CdGaSbS [R3m], neutral Cd vacancy defect (Vac_Cd), Cd-rich conditions
functional: r2SCAN+rVV10
E_form: 1.91 eV

NbVP [Pnma]
functional: DFT-r2SCAN
crystal density: 6.94 g cm⁻³
formation energy ΔE_cp relative to the most competing phases: -87 meV per atom
E_coh per atom: 5.81 eV/atom
DOS at E_F: 0.60 per eV per atom

AcFeSbO6 [P-31c]
functional: r2SCAN+U
depth of the other spin channel's band edge below the valence band maximum: 0.94 eV
energy separation between the spin-up and spin-down conduction band minima: 1.50 eV

Tl2FeVF6 [I4/mmm]
functional: r2SCAN+U
antiferromagnetic transition temperature: 26 K
MFA critical temperature T_c: 37 K
paramagnetic Curie temperature θ_p: 2.9 K
spin-wave bandwidth: 8.5 meV
maximum magnon propagation speed: 1.5 km s⁻¹
slowest magnon speed: 1.2 km s⁻¹

ZnP2S6 [C2/c], at 600 K
functional: DFT-r2SCAN
lattice contribution to the thermal conductivity along a within one grain of size 100 nm: 1.1 W m-1 K-1
b-axis lattice thermal conductivity of a single 100 nm grain: 0.95 W m-1 K-1
intragrain lattice thermal conductivity along c for a grain size of 100 nm: 1.2 W m-1 K-1

Cu2CdO4 [I41/a], electrons
functional: HSE06 + SOC
thermopower S with 1e+18 carriers/cm³ at 900 K: -703 uV/K
thermopower S with 1e+19 carriers/cm³ at 900 K: -505 uV/K
thermopower S with 1e+20 carriers/cm³ at 900 K: -308 uV/K
thermopower S with 1e+21 carriers/cm³ at 900 K: -127 uV/K

FeNi4Ir [Cmmm]
functional: DFT-r2SCAN
Fe 3d projected DOS at the Fermi level (states/eV per Fe atom): 0.25
Ni 3d projected DOS at the Fermi level (states/eV per Ni atom): 0.58
Ir 5d projected DOS at the Fermi level (states/eV per Ir atom): 0.44

amorphous HfAl2O5, interstitial N, mean over sites
functional: DFT-HSE06
remark: this method failed its lab check; a learned potential made the glass
U_eff = E(q+1) + E(q−1) − 2E(q) at q = 0: 0.47 eV
U_eff = E(q+1) + E(q−1) − 2E(q) at q = -1: 1.20 eV
U_eff = E(q+1) + E(q−1) − 2E(q) at q = -2: -0.75 eV

Ag2TiNbS4 [P3]
functional: r2SCAN+rVV10
average volume per atom: 18.6 Å³ per atom

Mo3OsBe8 [P3m1], 189Os Mössbauer spectrum
functional: DFT-r2SCAN
δ(Os) relative to the ¹⁸⁹Ir source: -0.41 mm/s

Zn7Ga5 [C2/m]
functional: DFT-r2SCAN
bare plasma frequency ω_pl: 7.89 eV
square root of the mean-square Fermi velocity: 11.8 ×10⁵ m/s
ρλ: 10.2 ×10⁻¹⁶ Ω m²
minimum unscreened plasma frequency: 6.10 eV
largest principal plasma frequency: 8.70 eV
resistivity scaling figure of merit ρλ for the best axis: 8.57 ×10⁻¹⁶ Ω m²

Bi2O3 [P-421c]
functional: DFT-r2SCAN
refractive index for light polarized perpendicular to the c axis: 2.381
refractive index n_c (E ∥ c): 2.409
measured: Bi2O3 (P21/c): refractive index = 2.45 (at 589 nm); Bi2O3 (α (bismite), P21/c): refractive index = 2.42 (at 589 nm)

SrCoIn [Pnma]
functional: DFT-HSE06
wavenumber of the lowest-lying optical phonon at the Brillouin zone centre (negative if imaginary): 66.33 cm^-1

AgPSe3F6 [C2/m]
functional: r2SCAN+rVV10
shortest P–F bond length: 1.60 Å
distance between nearest selenium atoms: 2.35 Å
shortest Ag–Se bond length: 2.61 Å

Hf4GaP [I422]
functional: DFT-r2SCAN
11 component of the elastic stiffness tensor in Voigt notation: 265 GPa
12 component of the elastic stiffness tensor in Voigt notation: 83.0 GPa
13 component of the elastic stiffness tensor in Voigt notation: 79.2 GPa
33 component of the elastic stiffness tensor in Voigt notation: 274 GPa
44 component of the elastic stiffness tensor in Voigt notation: 116 GPa
66 component of the elastic stiffness tensor in Voigt notation: 92.7 GPa

perovskite BaSnO3, at the r2SCAN geometry
functional: QSGW
calculated E_g: 4.21 eV
measured: band gap = 2.95 eV (cubic perovskite, single crystal, optical transmission)

MgMnRu2C [P4/mmm]
functional: DFT-r2SCAN
E_f: -0.05 eV/atom

Pt2Si [I4/mmm]
functional: DFT-r2SCAN
V_zz(Si): -0.80 ×10²¹ V/m²
asymmetry parameter of the electric field gradient at Si: 0.00

Y4Se3SCl4 [Fmm2]
functional: HSE06+D3(BJ)
calculated E_g: 3.29 eV

SrHgPb [P63mc]
functional: DFT-r2SCAN
lightness (L*): 85
a* coordinate in CIELAB color space: -3
b* value: 2
chroma (C*_ab): 3

Ni3B2 [Immm]
functional: DFT-HSE06
remark: doubtful: it includes the strain energy of another functional's geometry
E_f: -0.19 eV/atom

Ca4YS5 [I4/mmm]
functional: DFT-r2SCAN
reflectivity at 450 nm: 12 %
reflectivity at 550 nm: 8 %
reflectivity at 633 nm: 5 %
reflectivity at 650 nm: 4 %

LaNi2AsP [P4/nmm]
functional: DFT-r2SCAN
normalized first moment of the occupied As 4s projected density of states about E_F: -11.56 eV
electron occupation of the 4p subshell per arsenic atom: 3.5
normalized first moment of the occupied As 4p projected density of states about E_F: -4.35 eV
electron occupation of the 3p subshell per phosphorus atom: 3.8
normalized first moment of the occupied P 3p projected density of states about E_F: -4.12 eV

Sc4IrCu2In [C2/m]
functional: DFT-HSE06
average volume per atom: 18.5 Å³ per atom

Zr2Sb [I4/mmm]
functional: DFT-r2SCAN
Re(ε) at 633 nm: -3.2
dielectric loss factor ε″ at 633 nm wavelength: 16

MgCdHgS3 [P3m1], substitutional Al impurity at the Cd site (Al_Cd) (site 1 of 2), on 1 of 8 sublattice sites
functional: SG4
calculated widest band gap in the vicinity of the Fermi level: 0.475 eV
calculated gap between the highest occupied and lowest unoccupied levels: 0.000 eV

In5Sb3S3 [Pmm2], cell parameters taken from In5Sb3Se3
functional: DFT-PBEsol
remark: without LO-TO splitting
highest phonon wavenumber at q = 0 (without LO–TO splitting): 354 cm^-1

PbGeO3 [Cmc21]
functional: DFT-r2SCAN
magnetic moment: 0.00 μB/atom

molybdenite (MoS2) [P63/mmc], C-Se pair (C_S–Se_S)
functional: DFT-HSE06
remark: C_S–Se_S(-2) has its parts in two layers
total magnetic moment in charge state -2: 0 μB

CoPt2S4 [Imma], neutral S vacancy, site 8i at 0.24 0.25 0.02, S-rich
functional: DFT-r2SCAN
ΔE_f without atomic relaxation: 2.55 eV
total moment difference (final − initial): 0.0 μB

CuCmOS [P4/nmm]
functional: DFT-r2SCAN
conduction-band density-of-states effective mass: 0.30 m₀
effective density of states at the conduction band edge at 300 K: 4.2e+18 per cm³
separation between the lowest conduction band and the next one of the same spin: 0.47 eV
effective hole mass: 1.4 m₀
hole DOS mass m_dh: 2.8 m₀
N_V (300 K): 1.2e+20 per cm³

CrTiMoO6 [P42nm]
functional: r2SCAN+U
conduction-band density-of-states effective mass: 2.0 m₀
effective density of states at the conduction band edge at 300 K: 7.1e+19 per cm³
separation between the lowest conduction band and the next one of the same spin: 0.44 eV
absolute energy difference between the majority- and minority-spin conduction band edges: 0.73 eV
effective hole mass: 2.6 m₀
hole DOS mass m_dh: 4.7 m₀